We ran DFT-PBEsol on a ScAsTe(010) slab (Pnma) (thickness t = 3.9 Å) and found that its surface energy σ is 0.82 J/m^2. When LiLaW$_{2}$O$_{8}$ (P$\bar{1}$) is calculated with r2SCANh, the net spin moment is 0.00 Bohr magnetons per atom. As measured, YTl3 (Pm-3m) has a volume of 25.71 Å³/atom (diffraction). When L12 YTl$_{3}$ is calculated with DFT-PBEsol, the V/N is 25.6 Å³/atom. When Sr$_{2}$Rh$_{2}$P (C2/c) is calculated with DFT-r2SCAN, the elastic shear modulus is 26.0 GPa, the modulus of elasticity in tension is 68.8 GPa, the Poisson coefficient is 0.32, the theoretical density is 6.21 g cm⁻³, the bulk modulus is 62.2 GPa and the universal anisotropy index (5G_V/G$_{R}$ + K$_{V}$/K$_{R}$ − 6) is 1.2. We ran DFT-r2SCAN on Mg$_{2}$Cu$_{3}$Al (P6$_{3}$/mmc) and found that its mean Mg Bader volume is 6.1 Å³, its mean Cu Bader volume is 20.7 Å³ and its mean Al Bader volume is 13.3 Å³. When Sc$_{2}$Se$_{3}$ (R$\bar{3}$m) is calculated with r2SCAN+rVV10, the enthalpy of formation is -1.89 eV atom⁻¹. When non-crystalline (SiO$_{2}$)$_{0.684}$(Y$_{2}$O$_{3}$)$_{0.243}$(Al$_{2}$O$_{3}$)$_{0.072}$ is calculated with r2SCAN+rVV10 (remark: a learned potential made the glass; this method failed its lab check; its conductivities tend to be low), the thermal conductivity (Allen-Feldman, 100 K) is 0.407 W m⁻¹ K⁻¹, the thermal conductivity (Allen-Feldman, 150 K) is 0.545 W m⁻¹ K⁻¹, the thermal conductivity (Allen-Feldman, 200 K) is 0.637 W m⁻¹ K⁻¹, the thermal conductivity (Allen-Feldman, 250 K) is 0.703 W m⁻¹ K⁻¹, the thermal conductivity (Allen-Feldman, 400 K) is 0.815 W m⁻¹ K⁻¹ and the thermal conductivity (Allen-Feldman, 500 K) is 0.855 W m⁻¹ K⁻¹. In the lab, LiBr (Fm-3m) shows a band gap of 7.6 eV (NaCl structure). We ran HSEsol on NaCl-type LiBr and found that its calculated energy gap is 6.23 eV. When RhPd$_{4}$Zn$_{5}$ (P4/mmm) is calculated with DFT-r2SCAN, the V/N is 13.8 Å³/atom. When trigonal La$_{2}$O$_{3}$(01$\bar{1}$1) with a tetragonal TaO$_{2}$(110) overlayer is calculated with r2SCAN+rVV10 with HSE06 band edges (remark: this method failed a lab check: a barrier's change between two metals on one substrate), the n-type barrier height is 1.41 eV and the p-type barrier height is 3.87 eV. When ScPdAu$_{6}$ (C2/m) is calculated with DFT-r2SCAN, the calculated energy gap including spin-orbit interaction is 0.00 eV. When ordered CuIn$_{0.5}$Al$_{0.5}$STe (P1) is calculated with DFT-PBEsol, the enthalpy of formation is -0.43 eV atom⁻¹.